First-principles data

When hexagonal BaLiSn (space group P6₃/mmc) is calculated with HSE, the min. optical phonon freq. at Γ (imag. as negative) is -28.05 cm-1. When a Sb(01-12) contact to 1L-GaS is calculated with r2SCAN+rVV10, the unrelaxed W_sep is 0.288 J m⁻², the interlayer distance is 3.37 Å, the contact work function is 4.28 eV and the ΔE_vac on adding the sheet is 0.0176 eV. When tetragonal Sr₂Ir₄ZnSb₃ (space group P-4m2) is calculated with r²SCAN, the real part of the relative permittivity at 633 nm is -0.92 and the imaginary relative permittivity (2nk) at 633 nm is 18. We ran r²SCAN on trigonal BeTiN₂ (space group P3m1) and found that its ρ is 3.99 g/cm3, its signed distance to the hull of all other phases (positive above) is 73 meV/atom and its energy of cohesion is 5.94 eV/atom. When CuV2O6 (space group P21/c) is calculated with r2SCANh, the largest atomic magnetic moment is 0.73 μ_B, the saturation magnetization is 0.00 T and the energetic preference for ferromagnetism over the lowest-lying alternative ordering is -1 meV per magnetic atom. Experiment gives CuV2O6 (triclinic, P-1) an ordered moment of 0.7 μB (for Cu, 0 K, powder neutron diffraction with NMR extrapolation). When orthorhombic HfSi₂(010) on top of cubic TaN(100) is calculated with r2SCAN+rVV10, the work of separation is 2.45 J m⁻², the shortest distance across the interface is 2.48 Å and the contact potential difference is 1.31 eV. When cubic CoCr₂Se₄ (space group Fd-3m) is calculated with r²SCAN, the magnetic moment on the cobalt atom is -2.35 μ_B, the magnetic moment on the chromium atom is 2.83 μ_B and the magnetic moment on the selenium atom is -0.12 μ_B. We ran r2SCAN+U on rhombohedral Ba₄Mn₃AmO₁₂ (space group R-3m) and found that its electron eff. mass (ab plane) is 21 m0. We ran HSE on HfW2O8 (space group C2/c) and found that its electron complexity factor (HSE06) is 1, its minimum eigenvalue of the electron effective mass tensor at the HSE06 level is 0.99 m0, its m_e* (HSE06, heaviest direction) is 2.41 m0, its minimum vertical separation between the two lowest conduction bands near the CBM (HSE06) is 0.19 eV, its assured electron complexity factor (HSE06) is 1 and its assured DOS mass m_d* for electrons from HSE06 is 1.58 m0. When rhombohedral BiAuSeS (space group R3m) is calculated with r2SCAN+SOC (remark: The undoped crystal's own electrons and holes change the coefficient by 10 μV/K or more up to 10¹⁹ per cm³ at 600 K and up to 10²⁰ at 900 K, and the second set's often at heavier doping and lower temperature too. Those values, of which some even have their sign reversed, hang on the gap, and on giving electrons and holes the same relaxation time. r2SCAN usually makes a gap too narrow. HSE06 gives these bands a gap of 0.71 eV), the electrical conductivity per relaxation time σ/τ of the undoped material at 300 K is 0.0020 ×10¹⁸ per Ω m s, the electrical conductivity per relaxation time σ/τ of the undoped material at 600 K is 0.24 ×10¹⁸ per Ω m s and the electrical conductivity per relaxation time σ/τ of the undoped material at 900 K is 1.4 ×10¹⁸ per Ω m s. When rhombohedral Hg₂Zn₃STe₄ (space group R3m) is calculated with HISS, the atomic volume is 29.0 Å³ per atom. When KBi(SO4)Cl2 (space group P212121) is calculated with r²SCAN, the average partial charge on potassium by Bader partitioning is 0.90 e, the average partial charge on bismuth by Bader partitioning is 1.95 e, the average partial charge on sulfur by Bader partitioning is 4.05 e, the average partial charge on chlorine by Bader partitioning is -0.63 e and the average partial charge on oxygen by Bader partitioning is -1.41 e. We ran r²SCAN on tetragonal Sc₂Rh₄ZnAl (space group P4/mmm) and found that its reflection dip wavelength λ_dip is 520 nm and its reflectivity at the dip is 35 %. We ran r²SCAN on a Nᵢ center in hexagonal Pd₂Si (space group P-62m) and found that its relaxation volume Ω_rel of an interstitial nitrogen atom is 14.4 Å3 and its change in total cell magnetisation on addition of one nitrogen atom is 0.00 μ_B. When monoclinic Ca₃Bi₃As₂PS₃ (space group Cm) is calculated with HSE, the ⟨d⟩ from the Bi site to its 6 NNs is 2.963 Å. We ran HSE on Sn2VF6 (space group C2/c) and found that its largest sphere-integrated V moment magnitude is 2.29 μ_B.